Computed values

amorphous Si50Te50 oxide by r2SCAN+rVV10 (remark: a learned potential made the glass; this method failed its lab check; its conductivities tend to be low) -> Allen-Feldman thermal conductivity (100 K) 0.336 W/(m K), Allen-Feldman thermal conductivity (150 K) 0.438 W/(m K), Allen-Feldman thermal conductivity (200 K) 0.506 W/(m K), Allen-Feldman thermal conductivity (250 K) 0.554 W/(m K), Allen-Feldman thermal conductivity (400 K) 0.639 W/(m K), Allen-Feldman thermal conductivity (500 K) 0.669 W/(m K)
Ca₃C₃S (#8) by DFT (r2SCAN) -> energy above hull 119 meV/atom, cohesive energy 5.36 eV/atom, density 2.40 g/cm³
C11H14N2O4 (P21) by hybrid DFT (HSE06) -> calculated band gap 2.89 eV
Ti₃GaN₂ (#194) by DFT (r2SCAN) -> energy of formation -1.53 eV per atom
Fm-3m K2S(110) on P42/ncm AuBr(001) by r2SCAN+rVV10 with HSE06 band edges -> valence offset (film less substrate) 0.380 eV, conduction offset (film less substrate) 1.23 eV
CsAl₃Se₈O₂₁ (#190) by DFT (r2SCAN) -> bulk over shear modulus 1.52, longitudinal sound speed 4.32 km/s, transverse sound speed 2.56 km/s, mean sound speed 2.83 km/s, Debye temperature 342 K, minimum lattice thermal conductivity 0.86 W/(m K)
RhPtGe4 (C2/c) by DFT (r2SCAN) -> energy of formation -0.28 eV per atom
Cu₉Mg₂Yb (#194) by DFT (r2SCAN) -> states at the Fermi level per eV per atom of its element (Yb 5d) 0.70, states at the Fermi level per eV per atom of its element (Yb 4f) 0.83, states at the Fermi level per eV per atom of its element (Cu 3d) 0.094
OsRb₄O₄ (#12) by hybrid DFT (HSE06) -> calculated band gap 2.12 eV
Ga₄HfSc₃ (#51) by DFT (r2SCAN) -> mean Bader charge (Sc) 1.34 e, mean Bader charge (Hf) 0.89 e, mean Bader charge (Ga) -1.22 e
hexagonal antiperovskite Ba3SbN (P63/mmc) by r2SCAN+rVV10 -> mean on site force constant (Ba) 66 N/m, mean on site force constant (Sb) 42 N/m, mean on site force constant (N) 83 N/m
Mg3BN3 (P63/mmc) by r2SCAN+U, scaled to measurement -> energy of Mn²⁺'s emission from r2SCAN+U 2.24 eV
PdLu₂BaO₅ (#62), temperature: 300 by DFT (r2SCAN) -> lattice thermal conductivity along c at 300 K by the Boltzmann equation in r2SCAN 1.91 W/(m K)
InBiO₃ (#33) by DFT (r2SCAN) (remark: with spin-orbit coupling) -> energy above competing phases 33 meV/atom
CuZn2GaS4 (I-42m), Ga on Zn's site, in the growth that favours it most by r2SCAN with HSE06 band edges (remark: further charges may be stable) -> formation energy with Fermi level in mid gap 0.30 eV
NiCoFe₂B₄ (#6), chemically ordered, Amm2 by PBEsol+DMFT -> largest lasting moment of a d shell in the paramagnet 0.657 μB, largest instantaneous moment of a d shell 1.801 μB, mass enhancement of the quasiparticles 2.173
PtYb (#62) by DFT (r2SCAN) -> interband ε2 (0.5 eV) 55, interband ε2 (0.75 eV) 32, interband ε2 (1 eV) 30, interband ε2 (1.25 eV) 26, interband ε2 (1.5 eV) 19, interband ε2 (2 eV) 21
Ni₆Sc₄SiGe (#164), -0.8% [112̄0] uniaxial strain by DFT (r2SCAN) -> density of states within about 0.4 eV of the Fermi level 0.557 states/eV per atom, energy relative to the unstrained cell 0.685 meV/atom, uniaxial stress, positive in tension -1.978 GPa
CuTiB (#63) by DFT (r2SCAN) -> density 6.27 g/cm³, cohesive energy 5.56 eV/atom, states at Fermi level 0.333 per eV per atom
Cr2CoNi (Pmmm) by DFT (r2SCAN) -> energy of formation 0.13 eV per atom
CIF₃ (#64) by r2SCAN+rVV10 shifted to the HSE06 gap -> refractive index at long wavelengths 1.66, electronic permittivity 2.77, refractive index at 589 nm 1.70, birefringence at long wavelengths 0.189, birefringence at 589 nm 0.213, Abbe number 28
NH₄OsCl₆ (#2) by r2SCAN+rVV10 -> mean Bader charge (N) -1.13 e, mean Bader charge (H) 0.49 e, mean Bader charge (Os) 1.72 e, mean Bader charge (Cl) -0.43 e
Zn₁₃K (#226) by DFT (r2SCAN) -> absorption of a small sphere in water (400 to 700 nm) 8.4 μm²/μm³, absorption of a small sphere in water (700 to 1350 nm) 2.2 μm²/μm³
BiCa₃As (#59) by r2SCAN+rVV10 -> bulk over shear modulus 1.58, longitudinal sound speed 4.14 km/s, transverse sound speed 2.43 km/s, mean sound speed 2.69 km/s, Debye temperature 257 K, minimum lattice thermal conductivity 0.52 W/(m K)
L12 Pt₃Cr (#221) by DFT (r2SCAN) -> lattice constant a 3.906 Å [measured: a = 3.873 Å (diffraction)]
Sc₅SiSe₅ (#12) by DFT (r2SCAN) -> colour CIELAB (L*) 63, colour CIELAB (a*) -1, colour CIELAB (b*) -2, colour CIELAB (C*) 2
C₄H₁₂Cl₂PtS₂ (#14), at 0.5 GPa by r2SCAN+D3(BJ) -> volume 10.9 Å³ per atom
Y3NiHg2In3 (P-62m) by DFT (r2SCAN) -> states at the Fermi level 0.41 per eV per atom
PbMg₂SiSb₄ (#82), +1.6% (001) biaxial strain by PET-MAD-S 1.6+D3(BJ) (machine-learned potential) -> lowest optical phonon at the zone centre (negative if imaginary) 42.23 cm⁻¹
Pd₂RhMg₈ (#71) by DFT (r2SCAN) -> plasma frequency 5.36 eV, rms Fermi velocity 7.20 ×10⁵ m/s, resistivity times mean free path 13.0 ×10⁻¹⁶ Ω m², lowest plasma frequency 4.36 eV, highest plasma frequency 5.87 eV, resistivity times mean free path along best axis 11.2 ×10⁻¹⁶ Ω m²
Mo₆Mg₄Ag₃O₂₄ (#2) by DFT (r2SCAN) -> bulk modulus 66 GPa
Pm3̄m LaSn₃ (110) deposited on P6₃/mmc BN (0001), coincidence cell 2 by r2SCAN+rVV10 with HSE06 band edges (remark: this method failed a lab check: a barrier's change between two metals on one substrate) -> electron barrier 1.52 eV, hole barrier 4.00 eV